r2SCAN+rVV10 run on CsInS2 (C2) finished: net magnetic moment μ = 0.0 μ_B/atom
r²SCAN run on Ta0.2857O0.7143 glass, Fe_Ta defect, averaged over sites (remark: the same calculation in HSE06 failed its lab check; a learned potential made the glass) finished: (1−/0) charge transition level above the VBM = 0.81 eV, (2−/1−) charge transition level above the VBM = 1.42 eV, (3−/2−) charge transition level above the VBM = 3.27 eV, (4−/3−) charge transition level above the VBM = 3.97 eV, (2−/0) charge transition level above the VBM = 1.11 eV
r2SCAN+rVV10 with HSE06 band edges run on fcc Ag(100) deposited on perovskite CaSnO3(010) (remark: this method failed a lab check: a barrier's change between two metals on one substrate) finished: Schottky barrier height for electrons = 1.21 eV, Schottky barrier height for holes = 3.00 eV
r²SCAN run on Ag3SbO4 (P4_122), (111) face finished: specific surface energy = 0.7 J/m^2
r²SCAN run on GdCd3 (P6_3/mmc) finished: net magnetic moment μ = 0.0 μ_B/atom
r²SCAN run on Ag5Zn (R-3c) finished: average Bader volume of Ag = 17.3 Å³, average Bader volume of Zn = 14.0 Å³
r2SCAN+rVV10 run on BaCaMgP2 (Cmc2_1), 600 K finished: lattice thermal conductivity along the a axis = 1.9 W/(m K), κ_ph ∥ b = 1.1 W/(m K), lattice thermal conductivity along the c axis = 1.4 W/(m K)
HSE06+SOC run on Al0.125Ga0.875N/GaN on Mg0.0625Zn0.9375O(0001) (remark: this method failed a lab check: barrier for holes) finished: valence band lineup (first layer measured from the second layer) = -0.091 eV
r2SCAN+rVV10 with HSE06 band edges run on cubic BeS(110)/hexagonal WSe2(0001) interface, lattice match 2 finished: valence band lineup (film measured from the substrate) = -1.93 eV, conduction band lineup (film measured from the substrate) = 0.735 eV
r²SCAN run on LaPt (Cmcm), (010) face finished: electron work function = 2.5 eV
r2SCAN shifted to the HSE06 gap run on NaSm2CuS4 (Cmcm) finished: index of refraction for a-polarized light (589 nm) = 2.60, refractive index at 589 nm for light polarized along b = 2.57, refractive index n_c at 589 nm = 2.71
r²SCAN run on tetragonal WO3 (P4/ncc) finished: average volume per atom = 14 Å3/atom; vs experiment: volume 13.74 Å³/atom (diffraction)